Simulation summary

| crystal | space group | functional | heat capacity Cv at 50 K [J/(mol K)] | heat capacity Cv at 100 K [J/(mol K)] | heat capacity Cv at 200 K [J/(mol K)] | heat capacity Cv at 298 K [J/(mol K)] | heat capacity Cv at 600 K [J/(mol K)] | heat capacity Cv at 1000 K [J/(mol K)] | experimental value |
|---|---|---|---|---|---|---|---|---|---|
| O4 Pb3 | Pbam | r²SCAN | 48.3 | 84.0 | 130.9 | 151.2 | 168.0 | 172.2 | O4 Pb3 (P42/mbc): heat capacity 146.9 J/(mol K) (298.15 K, evaluated table of thermochemical data) |